Computed values

| formula | symmetry | theory | remark | result | experiment |
|---|---|---|---|---|---|
| K2TiOF4 | P4/mmm | r2SCAN meta-GGA | - | calculated least direct gap 3.90 eV | - |
| YCuZn2Te4 | R3m | HSE06 hybrid DFT | - | calculated least direct gap 1.80 eV | - |
| Mg2ScRuO6 | P1 | r2SCAN meta-GGA | - | calculated least direct gap 1.44 eV | - |
| Li3ZnInSi2 | P63mc | HSE06 hybrid DFT | - | calculated least direct gap 1.08 eV | - |
| TlAgP2S6 | P-31c | HSE06 hybrid DFT | - | calculated least direct gap 1.23 eV | - |
| Cs2WO4 | Pnma | HSE06 hybrid DFT | - | calculated least direct gap 6.40 eV | - |
| SmHS2 | P21/m | HSE06 hybrid DFT | 4f levels left out | calculated least direct gap 2.99 eV | - |
| Sn2SeCl2 | P-3m1 | HSE06 hybrid DFT | - | calculated least direct gap 1.50 eV | - |
| Na2CuAuBr6 | P1 | HSE06 hybrid DFT | - | calculated least direct gap 0.72 eV | - |
| LaGaTeO6 | P312 | r2SCANh | - | calculated least direct gap 5.20 eV; calculated band gap with spin-orbit coupling 5.06 eV; density 6.01 g/cm³; energy above competing phases -32 meV/atom | - |
| TiF2 | P-31m | r2SCAN+U | - | calculated least direct gap 1.67 eV | - |
| TaI2F7 | C2/c | HSE06 hybrid DFT | - | calculated least direct gap 2.23 eV | - |
| Cs2PdO2 | Immm | r2SCAN+rVV10 | - | calculated least direct gap 1.31 eV | - |
| cubic RbPbF3 | - | HSE06 hybrid DFT | - | calculated least direct gap 3.97 eV | - |
| Rb3Au2I | P-3m1 | r2SCAN+rVV10 | - | calculated least direct gap 2.89 eV | - |
| RaThBr6 | P-1 | HSE06 hybrid DFT | - | calculated least direct gap 4.69 eV | - |
| Rb2HfBr6 | P-3m1 | HSE06 hybrid DFT | - | calculated least direct gap 4.26 eV | - |
| Bi3SIBr2 | C2/m | r2SCAN+rVV10 | - | calculated least direct gap 0.76 eV | - |
| Na4BaSb2 | R-3m | HSE06 hybrid DFT | - | calculated least direct gap 1.39 eV | - |
| La2NiCrO6 | P2_1/c | r2SCAN meta-GGA | - | calculated least direct gap 0.36 eV | - |
| Sr2HfSnN4 | P2/m | HSE06 hybrid DFT | - | calculated least direct gap 2.06 eV; density 7.66 g/cm³; energy above competing phases 123 meV/atom | - |
| PdHfF6 | R-3 | HSE06 hybrid DFT | - | calculated least direct gap 4.43 eV | - |
| B1 CaS | - | HSE06 hybrid DFT | - | calculated least direct gap 4.30 eV | smallest direct gap = 5.34 eV (NaCl structure, 2 K, at X) |
| gamma-TeO2 | - | HSE06 hybrid DFT | - | calculated least direct gap 4.47 eV | TeO2 (alpha-TeO2 (paratellurite), P41212): smallest direct gap = 3.79 eV (powder, diffuse reflectance spectroscopy) |